Computed values

According to PBEsol, HfSiC2 (P3m1, #156) (+3% uniaxial strain along [1-100]) has a mean transverse strain of -0.952 %. Experimentally, GdPd3 (Pm-3m) has a formation enthalpy of -319 kJ/mol, or -0.826 eV/atom (powder, direct synthesis calorimetry). At the r²SCAN level, GdPd3 (Pm-3m) shows a formation energy of -0.85 eV/atom. According to GLLB-SC, BAlN2 (P3m1) has an electron effective mass of 0.48 m_e. According to HSE06, HgHfO3 (R-3c, #167) has a theoretical least direct gap of 2.84 eV. According to r2SCAN+U+rVV10, Cs2VO3 (Cmcm) has a formation energy of -2.26 eV/atom. At the HSE06 level, Cr3O8 (P-1, #2) shows a theoretical band gap of 2.26 eV. According to PBEsol, antifluorite Li2Te has a shear modulus (Hill average) of 18.82 GPa, a Young's modulus (Hill average) of 45.88 GPa, an elastic constant C11 of 48.14 GPa, an elastic constant C12 of 16.79 GPa and an elastic constant C44 of 21.25 GPa. When AlP (phase not stated) is measured, the smallest direct gap is 3.62 eV (77 K). At the PBE level, 2H-AlP shows a theoretical smallest direct gap of 2.335 eV. According to r²SCAN, MgInS2Br (R-3m) has a density-of-states mass of the electrons of 1.40 mₑ, an electron mass in the lightest direction of 0.39 mₑ, an electron mass in the heaviest direction of 3.33 mₑ, an electrons' distance to the next band at their edge of 0.27 eV, a density-of-states mass of the holes in r2SCAN of 6.35 mₑ and a hole mass in the lightest direction of 2.05 mₑ. At the r²SCAN level, LuMg2Ga2 (I4/mmm) shows a volume of 20.5 Å³/atom. According to PET-MAD-S 1.6 (machine-learned potential), TaRuGe (P4/nmm, #129) (remark: without LO-TO splitting) has a highest zone-center phonon of 268 cm-1. According to r²SCAN, PdCrF6 (P-1, #2) has a theoretical band gap of 0.44 eV. According to r²SCAN, CaBe2N2 (I4/mcm, #140) has a theoretical Kane energy of the transition across the least direct gap of 0.00 eV. Measurements on unstrained GaAs (F-43m) find a band gap of 1.42 eV (300 K). At the GW (G0W0@LDA) level, zinc-blende GaAs (F-43m) (-4.5% biaxial strain in the (111) plane, other dimensions held) shows a theoretical band gap of 1.32 eV. As measured, BiSI (Pnma) has a formation enthalpy of -121.2 kJ/mol (powder, 298 K, EMF with an ionic-liquid electrolyte). According to r2SCAN+D4, BiSI (C2/m, #12) has a formation energy of -0.48 eV/atom. According to PBEsol, ZrNb3C4 (Pm-3m) has a highest zone-centre vibration of the computed cell of 652.0 cm⁻¹. At the r2SCAN+rVV10 level, 1T-WTe2 shows a volume of 26.0 Å³/atom. According to PBE, Ta3W2Ni2Os (P4mm) has a density of 16.49 g/cm³, an energy above competing phases of 39 meV/atom, a cohesive energy of 7.63 eV/atom and a states at Fermi level of 0.45 per eV per atom. At the an independent-particle absorption spectrum (r2SCAN, shifted to HSE06's gap) level, K2PdSe2 (Immm, #71) (remark: by direct transitions alone, 0.87 eV above the indirect gap) shows a photon energy at which absorption reaches 1 per μm of 2.39 eV. At the HSE06 level, AlBNAs (R3m, #160) (-2% uniaxial strain along [0001]) shows a theoretical smallest direct gap of 1.678 eV. According to PBEsol, ScTaO4 (I41md, #109) has a density of 6.81 g/cm³. At the r²SCAN level, Li2AlBS4 (I-4, #82) shows a density of 2.15 g/cm³ and a cohesive energy of 4.26 eV/atom. Measurements on MgH2 (P42/mnm) find a cohesive energy of 2.27 eV per atom. Measurements on MgH2 (tetragonal, P42/mnm) find a density of 1.45 g/cm³ (298 K). According to r²SCAN, MgH2 (Pbca, #61) has a density of 1.63 g/cm³, an energy above competing phases of 47 meV/atom and a cohesive energy of 2.35 eV/atom. As measured, unstrained Mg2Sn (Fm-3m) has a volume of 25.73 Å³/atom (diffraction). According to PBEsol, cubic Mg2Sn (-1% biaxial strain in the (001) plane) has a volume of 25.3 Å³/atom.